Computed values

Compound & Symmetry & Case & Theory & Remark & Result & lab value \\
\hline
Pd3ZnO6 & Cmmm & - & DFT-HSE06 & - & d_max from O to its first coordination shell 2.163 Å & - \\
Sr4Mg5La & P4/mmm & (110) surface, 5.7 Å film & DFT-PBEsol & - & electronic DOS in a window of about ±0.2 eV centered on the Fermi energy 1.056 states/eV per atom & - \\
V2OS3 & P-1 & - & r2SCAN+rVV10 & the magnetic order is undecided & maximum atomic magnetic moment μ_max 1.01 μB; spontaneous magnetization 0.24 T; absolute spin polarisation at the Fermi level 90 %; ferromagnetic stabilization energy relative to the lowest competing magnetic order 0.0 meV per magnetic atom & - \\
Ti5Si3(0001) (P6_3/mcm) grown on MoO2(100) (P4_2/mnm) & - & - & r2SCAN+rVV10 & - & ideal work of separation (W_sep) 3.51 J m⁻²; minimum atom–atom distance between film and substrate 1.90 Å; contact potential difference (CPD) -3.37 eV & - \\
NaBr(110) (Fm-3m) grown on AlInAs2(112) (P-4m2) [zincblende (110)], fit 3 & - & - & r2SCAN+rVV10 & - & ideal work of separation (W_sep) 0.689 J m⁻²; minimum atom–atom distance between film and substrate 2.57 Å; interface dipole (ID) -1.34 eV & - \\
CaMn2Ga9 & P6/mmm & - & DFT-r2SCAN & - & AFM–PM transition temperature TN 533 K & - \\
Fr2PaCl6 & P-3m1 & - & r2SCAN+rVV10 & - & EFG tensor eigenvalue Vzz for Fr -2.20 ×10²¹ V/m²; ηQ(Fr) 0.00; EFG tensor eigenvalue Vzz for Cl 2.76 ×10²¹ V/m²; ηQ(Cl) 0.50; unsigned quadrupole coupling constant (QCC) of Cl 5.45 MHz; highest ν_NQR(Cl) 2.84 MHz & - \\
rock-salt ScN & Fm-3m & +3% uniaxial strain along [111] & HSEsol & - & average volume per atom 11.4 Å3/atom & unstrained ScN (Fm-3m): volume 11.39 Å³/atom (diffraction) \\
NaMgF3 & Pm-3m & - & the RPA on formation and cohesion (on r2SCAN's orbitals) & - & atomisation energy per atom within the random phase approximation (RPA) 4.36 eV/atom; ACFDT-RPA formation energy -3.45 eV/atom & NaMgF3 (Pnma): formation enthalpy -1716 kJ/mol (298 K) \\
ordered CoSi0.5Ge0.5 & P2_1 & - & DFT-r2SCAN & - & G_VRH 106.2 GPa; Young's modulus E in the Hill approximation 272.4 GPa; Poisson's ratio from the Hill-averaged bulk and shear moduli 0.282; longitudinal sound speed in the polycrystalline material 6.588 km s⁻¹; polycrystalline shear wave velocity 3.629 km s⁻¹; Debye temperature from elastic constants 537.4 K & - \\
Zr2SbS & R3m & - & DFT-r2SCAN & - & CIELAB lightness L* 79; redness (a*) -4; color parameter b* 4; CIELAB chroma C* 5 & - \\
NbVAu & P-1 & - & DFT-r2SCAN & - & unsigned quadrupole coupling constant (QCC) of V 2.17 MHz; highest ν_NQR(V) 0.458 MHz & - \\